α-MgH2 (P42/mnm): theory against experiment

Volume: calculated: HSE06 10.06 Å³/atom; rVV10 10.15 Å³/atom; LDA 9.708 Å³/atom; MS2 9.92 Å³/atom; SCAN 9.93 Å³/atom; PBEsol 10.02 Å³/atom; r2SCAN 10.04 Å³/atom; HSEsol 9.92 Å³/atom; vdW-DF 10.54 Å³/atom; vdW-DF-cx 10.25 Å³/atom; SevenNet-l3i5 (machine-learned potential) 10.21 Å³/atom; PBE0 10.06 Å³/atom; PBE 10.23 Å³/atom; PET-OMAD-S (machine-learned potential) 10.03 Å³/atom | measured: 10.27 Å³/atom (diffraction)
Cohesive energy: calculated: diffusion Monte Carlo, on the r²SCAN structure 2.35 eV/atom; AFQMC, on the r²SCAN structure 2.38 eV/atom; r2SCAN 2.39 eV/atom; diffusion Monte Carlo on cohesion (with LDA's fixed nodes) 2.35 eV/atom; RPA, on the r²SCAN structure 2.29 eV/atom; r²SCAN+rVV10 2.44 eV/atom; PBE 2.19 eV/atom | measured: 658.3 kJ/mol, or 2.274 eV per atom (enthalpy of atomisation at 298 K); 2.27 eV per atom
Entropy at 300 K: calculated: LDA 32.31 J/(K mol MgH2); r2SCAN 29.77 J/(K mol MgH2); PBEsol 32.7 J/(K mol MgH2); PET-OMAD-S (machine-learned potential) 32.58 J/(K mol MgH2) | measured: 31 J/(mol K) (standard entropy, 298 K); 31.1 J/(mol K) (standard entropy, single crystal, 298 K); 31.11 J/(mol K) (standard entropy, 298.15 K, evaluated compilation); 31.09 J/(mol K) (standard entropy, 298.15 K)